Pd4SnSb3 (Imm2) / r²SCAN / formation energy -0.45 eV/atom
WSe3 (C2/m) / r²SCAN (remark: doubtful: it includes the strain energy of another functional's geometry) / formation energy -0.10 eV/atom
ZrNbAl (P63/mmc) / GGA-PBEsol / formation energy -0.31 eV/atom
Cs3Zr2I9 (P63/mmc) / r2SCAN+rVV10 / formation energy -1.43 eV/atom
ScMgRh4 (F-43m) / r²SCAN / formation energy -0.53 eV/atom
Tl2TeI6 (P21/c) / OFR2 / formation energy -0.40 eV/atom
Ge2Te3 (C2) / r²SCAN / formation energy -0.05 eV/atom
Ca3Hg2Ga (P4/mmm) / optB86b-vdW / formation energy -0.58 eV/atom
C8H7N3O3S (P-1) / r2SCAN+rVV10 / formation energy -0.14 eV/atom
K2Ru(OH)6 (P-1) / r²SCAN / formation energy -1.28 eV/atom
Rb3VTe3Se (R3m) / r2SCAN+rVV10 / formation energy -0.97 eV/atom
Mo3Rh (Pm-3n) / PET-OMat-S (machine-learned potential) / formation energy -0.02 eV/atom
CrTaO4 (Cmmm) / r2SCAN+U / formation energy -2.85 eV/atom
Ca2Cu4In3 (Cmce) / r²SCAN / formation energy -0.22 eV/atom
L12 ScPt3 / HSEsol / formation energy -1.20 eV/atom; vs experiment: formation enthalpy = -380 kJ/mol
PuO(CO3) (P63/mmc) / r²SCAN / formation energy -2.43 eV/atom
Cu4MnS4 (P-43m) / r²SCAN / formation energy -0.44 eV/atom
Na2CdGe2S6 (Cc) / r2SCAN+D3 / formation energy -0.82 eV/atom
ordered Sr0.5Ca0.5Se (P4/mmm) / r2SCAN+rVV10 / formation energy -2.33 eV/atom
Ta2Ir5Si (I4/mmm) / r²SCAN / formation energy -0.67 eV/atom
Hf5Bi4 (I4/m) / r²SCAN / formation energy -0.22 eV/atom
AlGaV2O8 (C2/m) / rVV10 (remark: doubtful: it includes the strain energy of another functional's geometry) / formation energy -2.51 eV/atom
Pd6CuGa (P4/mmm) / r²SCAN / formation energy -0.25 eV/atom
La2Ni6ZnGe (C2/m) / r²SCAN / formation energy -0.34 eV/atom
CsRb2Cl3 (P-3m1) / r2SCAN+rVV10 / formation energy -2.28 eV/atom
Zn3Al2Te6 (R3) / GGA-PBEsol / formation energy -0.39 eV/atom
C19H13CoNO5 (C2/c) / r2SCAN+rVV10 / formation energy -0.22 eV/atom
Cr3B4 (Immm) / PET-OMATPES (a learned potential that was trained on r2SCAN), at its own relaxed structure and not DFT's / formation energy -0.48 eV/atom; vs experiment: formation enthalpy = -281.2 kJ/mol (orthorhombic, 298 K)
RbVI6 (C2/m) / WC (remark: doubtful: it includes the strain energy of another functional's geometry) / formation energy -0.77 eV/atom
InCuGaF6 (P312) / vdW-DF-cx (remark: doubtful: it includes the strain energy of another functional's geometry) / formation energy -2.02 eV/atom
Sr2Nb2O7 (Cmc21) / r²SCAN / formation energy -3.20 eV/atom
Ta3VP4 (Pmm2) / GGA-PBEsol / formation energy -0.99 eV/atom